DFT results

## monoclinic FeSn2F6 [C2]
r2SCAN+U results
formation energy from the elements: -2.41 eV/atom

## trigonal AlSn2TaO6 [P-31c]
r²SCAN results
CBM effective mass: 1.17 m₀

## TaTiSi [P3m1]
r²SCAN results
minimum optical phonon frequency ω_min at the Γ point (imaginary modes negative): 106.6 cm⁻¹

## tetragonal BiCoO3 [P4mm]
r2SCAN+U results
average volume per atom: 13.2 Å³ per atom

## tetragonal SrPb3Ti4O12 [I4mm], temperature: 300, bands: hse06, carriers: holes, doping: 19
perturbation theory (r2SCAN) results
high-frequency dielectric constant ε∞ used in the AMSET calculation: 5.7

## orthorhombic YSc2In2N5 [Imm2]
PBEsol results
CBM effective mass: 0.27 m₀

## Ba3GaN3 [P63/m]
r²SCAN results
calculated band gap: 0.63 eV

## tetragonal Ba3Cu6O8Br2 [P4/mmm]
r2SCAN+rVV10 results
average volume per atom: 18.3 Å³ per atom

## monoclinic Pr4Sc5Rh7O24 [P21/c]
r²SCAN results
density: 6.86 g/cm³
formation energy ΔEcp relative to the most competing phases: 47 meV/atom

## trigonal Li2VO2 [P-3m1]
r2SCAN+rVV10 results
density: 3.76 g/cm³
cohesive energy per atom: 4.87 eV/atom

## rhombohedral BaTiO3, -1.5% uniaxial deformation along [0001]
HSE06 results
calculated band gap: 3.62 eV
experimental value: unstrained BaTiO3 (P4mm): band gap 3.25 eV

## GaAs, doped with 10^18.5 cm⁻³ Be, grown at 850 °C with anion share 0.75
VASP (PBEsol with hybrid band edges) results
log10 p (cm^-3): 18.50
acceptor level measured from the valence-band edge: 0.0202 eV
log₁₀(solubility/cm⁻³): 20.24
thermodynamic supersaturation: -0.784 eV

## ZnTe, under 1.5 GPa
Stillinger-Weber (force field) results
average volume per atom: 27.6 Å³ per atom
experimental value: ZnTe (F-43m) at ambient pressure: volume 28.22 Å³/atom (diffraction)

## CrVTcO6 [P42nm]
r2SCAN+U results
largest site-resolved magnetic moment: 2.34 Bohr magnetons
μ0M: 0.76 T
unsigned degree of spin polarisation at EF: 100 %
energy of the lowest non-ferromagnetic order relative to the ferromagnetic state: 38 meV per magnetic atom

## trigonal NiCuGa [P3m1]
RPBE results
calculated band gap: 0.00 eV

## rhombohedral MoS2
non-SCC DFTB+LJ (tight binding) results
calculated band gap: 1.79 eV